First-principles data

## Ca<sub>3</sub>Ga<sub>2</sub>P<sub>4</sub> (C2/c), La<sub>Ca</sub>, site 8f at 0.12 0.37 0.98
r2SCAN with HSE06 band edges results
number of unpaired electrons in the +1 charge state: 0.00
number of unpaired electrons in the 0 charge state: 1

## amorphous Zn42Zr30In28 oxide
r2SCAN+rVV10 results
remark: a learned potential made the glass
specific mass: 5.89 g/cm^3

## BaCaMgSbP (Cmc2<sub>1</sub>), V<sub>Ba</sub>, in the growth that favours it most
r2SCAN+rVV10 with HSE06 band edges results
remark: further charges may be stable
E<sub>form</sub> (E<sub>F</sub> at midgap): 2.79 eV

## BeCN2 (I-42d), +0.75% biaxial strain in the (001) plane
PET-MAD-S 1.6 (machine-learned potential) results
elastic strain energy: 0.381 meV atom⁻¹
mean in-plane stress (negative in compression): 0.839 GPa

## RuIrBi<sub>6</sub> (C2/m), 193Ir Mössbauer spectrum
r2SCAN+rVV10 results
Ir isomer shift relative to Ir metal: -0.63 mm/s

## Gd<sub>2</sub>Sc<sub>2</sub>Tl<sub>2</sub>O (I4/mmm)
r2SCAN meta-GGA results
electron occupation of the 6s subshell per thallium atom: 1.3
centre of gravity of the occupied Tl 6s states with respect to the Fermi energy: -7.11 eV
electron occupation of the 6p subshell per thallium atom: 2.7
centre of gravity of the occupied Tl 6p states with respect to the Fermi energy: -1.55 eV
electron occupation of the 2p subshell per oxygen atom: 4.9
centre of gravity of the occupied O 2p states with respect to the Fermi energy: -6.18 eV

## β-ZrSi (Cmcm), -3% uniaxial strain along [001]
DFT (PBEsol) results
average volume per atom: 17.0 Å3/atom
measured: unstrained ZrSi (Cmcm): volume 17.49 Å³/atom (diffraction)

## Zr<sub>2</sub>MnAl (P4/mmm)
r2SCAN meta-GGA results
CIELAB lightness L*: 78
color coordinate a*: 5
CIELAB b*: 5
CIE 1976 a,b chroma: 7

## ScHfCo<sub>4</sub> (F-43m)
PBEsol+SOC results
calculated E<sub>g</sub>: 0.00 eV

## Ti<sub>2</sub>Sn (P6<sub>3</sub>/mmc)
r2SCAN with spin–orbit coupling results
remark: The undoped crystal's own electrons and holes change the coefficient by 10 μV/K or more up to 10²¹ per cm³ at 300 K, up to 10²¹ at 600 K and up to 10²¹ at 900 K, and the second set's often at heavier doping and lower temperature too. Those values hang on the overlap, and on giving electrons and holes the same relaxation time. HSE06 gives these bands no gap
a-axis Seebeck coefficient α<sub>a</sub> (undoped, T = 300 K): 16 μV K⁻¹
a-axis Seebeck coefficient α<sub>a</sub> (undoped, T = 600 K): 0 μV K⁻¹
a-axis Seebeck coefficient α<sub>a</sub> (undoped, T = 900 K): -6 μV K⁻¹
Seebeck coefficient along c at zero doping and T = 300 K: 17 μV K⁻¹
Seebeck coefficient along c at zero doping and T = 600 K: 13 μV K⁻¹
Seebeck coefficient along c at zero doping and T = 900 K: 17 μV K⁻¹

## Pd<sub>5</sub>Ag<sub>2</sub>Te (I4mm), +2.4% uniaxial strain along [001]
HISS results
DOS near E<sub>F</sub> (about ±0.2 eV): 0.227 states/eV per atom
elastic strain energy: 2.133 meV atom⁻¹
stress along the uniaxial loading direction (positive for tension): 1.376 GPa

## Gd<sub>2</sub>Mn<sub>2</sub>O<sub>7</sub> (Fd-3m), ion: Cu, by: interstitial, directions: 1
a search for hops corrected in HSE06 (with a learned potential, which alone relaxed some or all structures) results
copper interstitial migration energy along the most favorable pathway (HSE06): 1.89 eV